Calculated properties

KInGeO<sub>4</sub> (#11); HSE06; calculated minimum direct band gap: 3.70 eV; calculated band gap including spin-orbit coupling: 3.70 eV
MnFe<sub>3</sub>V<sub>2</sub>(PO<sub>4</sub>)<sub>6</sub> (#1); r2SCAN+U; calculated minimum direct band gap: 1.51 eV
Na<sub>2</sub>TaVSe<sub>4</sub> (#187); HSE06; calculated minimum direct band gap: 0.13 eV
KLaSe<sub>4</sub> (#125); HSE06; calculated minimum direct band gap: 2.25 eV; calculated band gap including spin-orbit coupling: 1.56 eV
Ca<sub>3</sub>CoRhO<sub>6</sub> (#15); HSE06; calculated minimum direct band gap: 1.53 eV
CuAl<sub>5</sub>S<sub>8</sub> (#216); HSE06; calculated minimum direct band gap: 2.50 eV
K<sub>4</sub>P<sub>2</sub>O<sub>7</sub> (#194); HSE06; calculated minimum direct band gap: 5.37 eV; theoretical density: 2.39 g/cm3; energy relative to the most stable decomposition products: 22 meV/atom; vs measured: K4P2O7 (phase not stated): density = 2.33 g/cm³
C15H14N2OS (P-1); HSE06; calculated minimum direct band gap: 3.67 eV; calculated band gap including spin-orbit coupling: 3.60 eV
FeGeOTe (P4/nmm); HSE06; calculated minimum direct band gap: 0.44 eV
NaDyIn<sub>2</sub>Cl<sub>6</sub> (#146); r2SCAN+rVV10 (remark: 4f levels left out); calculated minimum direct band gap: 3.84 eV
GdHBrCl (#187); HSE06; calculated minimum direct band gap: 4.90 eV
B<sub>2</sub>S<sub>3</sub> (#14); HSE06; calculated minimum direct band gap: 3.28 eV; calculated band gap including spin-orbit coupling: 2.87 eV; vs measured: B2S3 (phase not stated): band gap = 3.7 eV
LaVO<sub>4</sub> (#14); GW (G₀W₀@r2SCAN); calculated minimum direct band gap: 5.84 eV; renormalisation factor Z at the valence-band maximum: 0.75; quasiparticle renormalization factor Z at the CBM: 0.75; calculated band gap including spin-orbit coupling: 5.72 eV; calculated smallest direct gap including spin–orbit coupling (SOC): 5.84 eV; vs measured: band gap = 3.5 eV (monoclinic monazite, powder)
Ra<sub>2</sub>SrUO<sub>6</sub> (#14); r²SCAN; calculated minimum direct band gap: 2.50 eV; calculated band gap including spin-orbit coupling: 2.13 eV
RbScCr2O8 (P-3m1); HSE06; calculated minimum direct band gap: 3.70 eV; calculated band gap including spin-orbit coupling: 3.69 eV
AmSbO<sub>4</sub> (#14); HSE06; calculated minimum direct band gap: 2.34 eV
Cs<sub>3</sub>NbPo<sub>4</sub> (#217); r2SCAN+rVV10; calculated minimum direct band gap: 1.30 eV; calculated band gap including spin-orbit coupling: 0.85 eV
Ca<sub>3</sub>MgTe<sub>4</sub> (#166); HSE06; calculated minimum direct band gap: 3.24 eV; calculated band gap including spin-orbit coupling: 2.09 eV
YB<sub>5</sub>O<sub>9</sub> (#14); HSE06; calculated minimum direct band gap: 7.44 eV; calculated band gap including spin-orbit coupling: 7.40 eV
CrNb<sub>2</sub>O<sub>6</sub> (#12); HSE06; calculated minimum direct band gap: 2.40 eV
monoclinic Li2Ba2USe5 (#12); HSE06; calculated minimum direct band gap: 2.37 eV
Li<sub>3</sub>Mn<sub>2</sub>PaSe<sub>6</sub> (#12); HSE06; calculated minimum direct band gap: 2.25 eV; calculated band gap including spin-orbit coupling: 2.03 eV
Ti<sub>4</sub>BCl<sub>6</sub> (#113); HSE06; calculated minimum direct band gap: 0.71 eV
CsHgZnCl<sub>5</sub> (#15); r2SCAN+rVV10; calculated minimum direct band gap: 2.50 eV; calculated band gap including spin-orbit coupling: 2.36 eV
BaSrTi<sub>2</sub>O<sub>6</sub> (#160); HSE06; calculated minimum direct band gap: 3.60 eV; calculated band gap including spin-orbit coupling: 3.59 eV; vs measured: Ba0.5Sr0.5TiO3 (alloy, Pm-3m): optical gap = 3.05 eV (film, spin-coated at 5500 rpm on Si, annealed at 850 C, Tauc plot from reflectance); BaSrTi2O6 (alloy, Pm-3m): smallest direct gap = 3.96 eV (film, optical transmittance)
CsPbAsCl<sub>6</sub> (#149); HSE06; calculated minimum direct band gap: 4.06 eV; calculated band gap including spin-orbit coupling: 3.83 eV; calculated smallest direct gap including spin–orbit coupling (SOC): 3.83 eV
CsBiSnCl<sub>6</sub> (#149); HSE06; calculated minimum direct band gap: 3.81 eV; calculated band gap including spin-orbit coupling: 2.95 eV; calculated smallest direct gap including spin–orbit coupling (SOC): 2.95 eV
Fr<sub>2</sub>CaBr<sub>4</sub> (#139); HSE06; calculated minimum direct band gap: 5.41 eV; calculated band gap including spin-orbit coupling: 5.19 eV; calculated smallest direct gap including spin–orbit coupling (SOC): 5.19 eV
FeWO<sub>3</sub>F<sub>2</sub> (#63); HSE06; calculated minimum direct band gap: 2.46 eV; calculated band gap including spin-orbit coupling: 2.43 eV
CuAuF<sub>4</sub> (#2); HSE06; calculated minimum direct band gap: 2.87 eV; calculated band gap including spin-orbit coupling: 2.57 eV
C<sub>10</sub>H<sub>13</sub>NO<sub>3</sub> (#2); HSE06; calculated minimum direct band gap: 3.40 eV; calculated band gap including spin-orbit coupling: 3.40 eV
SrMg<sub>2</sub>I<sub>6</sub> (#12); HSE06; calculated minimum direct band gap: 4.32 eV; calculated band gap including spin-orbit coupling: 3.97 eV; calculated smallest direct gap including spin–orbit coupling (SOC): 3.97 eV